{"formula": "Ge₂Ta₂O₇", "sg": "No. 36", "xc": "DFT (r2SCAN)", "spontaneous polarisation [μC/cm²]": 25.9, "switching barrier upper bound [meV/atom]": 61.6, "polar well depth upper bound [meV/atom]": 61.6, "ideal switching field upper bound [MV/cm]": 53.0, "non-polar reference's energy above the crystal [meV/atom]": 61.6}
{"formula": "Ca₂AgBiS₄ (calcium silver bismuth sulfide)", "sg": "No. 42", "xc": "DFT (r2SCAN)", "spontaneous polarisation [μC/cm²]": 19.5, "switching barrier upper bound [meV/atom]": 4.7, "polar well depth upper bound [meV/atom]": 4.7, "ideal switching field upper bound [MV/cm]": 2.7, "non-polar reference's energy above the crystal [meV/atom]": 4.7}
{"formula": "monoclinic Ti₃Bi₄O₁₂", "measured": "electric polarisation = 50 μC/cm² (on a single crystal)", "xc": "DFT (r2SCAN)", "spontaneous polarisation [μC/cm²]": 62.4, "switching barrier upper bound [meV/atom]": 15.8, "polar well depth upper bound [meV/atom]": 6.2, "ideal switching field upper bound [MV/cm]": 12.2, "non-polar reference's energy above the crystal [meV/atom]": 6.2}
{"formula": "MnSc₂TiO₆ (manganese scandium titanium oxide)", "sg": "No. 146", "xc": "r2SCAN+U", "spontaneous polarisation [μC/cm²]": 108, "switching barrier upper bound [meV/atom]": 175, "polar well depth upper bound [meV/atom]": 78.6, "ideal switching field upper bound [MV/cm]": 89.3, "non-polar reference's energy above the crystal [meV/atom]": 78.6}